compound	symmetry	theory	remark	result	experimental value
C$_{14}$H$_9$CuN$_6$S	Ama2	r2SCAN+rVV10 shifted to the HSE06 gap	-	long-wavelength limit of the optical refractive index n$_∞$ 2.09; electronic contribution to the dielectric constant 4.37; refractive index n (λ = 589 nm) 1.84; zero-frequency electronic birefringence Δn(0) 0.083; optical birefringence at 589 nm 0.199; E$_{onset}$ (direct absorption, α = 1/μm) 1.58 eV	-
Li1 Mo1 S2	P-1	HSE06 hybrid DFT	-	calculated smallest valence-to-conduction band separation at the same k-point 1.65 eV	-
magnesium metatitanate	C2/m	rigid-ion Morse (force field)	doubtful: it relaxed to a cell whose proportions differ from the given one's by over 8%	bulk modulus K 99 GPa	MgTiO3 (R-3): bulk modulus 161 GPa (single crystal, high-pressure single-crystal X-ray diffraction)
Ca4 Se5 Zn1	R3m	HSEsol	-	calculated smallest valence-to-conduction band separation at the same k-point 2.42 eV; ρ 3.23 g cm⁻³; energy above the lowest-energy combination of other phases 323 meV/atom	-
Ge2 Ru1 Sc1	Pbam	r2SCAN meta-GGA	-	Sc 3d orbital occupancy per atom 1.9; centre of gravity of the occupied Sc 3d states with respect to the Fermi energy -2.25 eV; Ru 4d orbital occupancy per atom 7.5; centre of gravity of the occupied Ru 4d states with respect to the Fermi energy -2.68 eV; Ge 4s orbital occupancy per atom 1.4; centre of gravity of the occupied Ge 4s states with respect to the Fermi energy -9.03 eV	-
B1 Be1 Li1 O3	P-1	r2SCAN meta-GGA	-	band gap pressure coefficient 85.7 meV/GPa; calculated V(dE_g/dV) -7.44 eV; calculated logarithmic volume derivative of the minimum direct bandgap -6.64 eV; bulk modulus under hydrostatic loading 86.8 GPa	-
Fr2KSbI6	Fm-3m	r2SCAN+rVV10	-	E$_{hull}$ 59 meV/atom; ρ 4.63 g cm⁻³; formation energy with SOC -1.152 eV/atom	-
Ag7 Au3 Ga1	P3m1	r2SCAN meta-GGA	-	stiffness coefficient c$_{11}$ 142 GPa; stiffness coefficient c$_{12}$ 83.1 GPa; stiffness coefficient c$_{13}$ 79.2 GPa; stiffness coefficient c$_{33}$ 148 GPa; stiffness coefficient c$_{44}$ 22.9 GPa; stiffness coefficient c$_{14}$ 12.2 GPa	-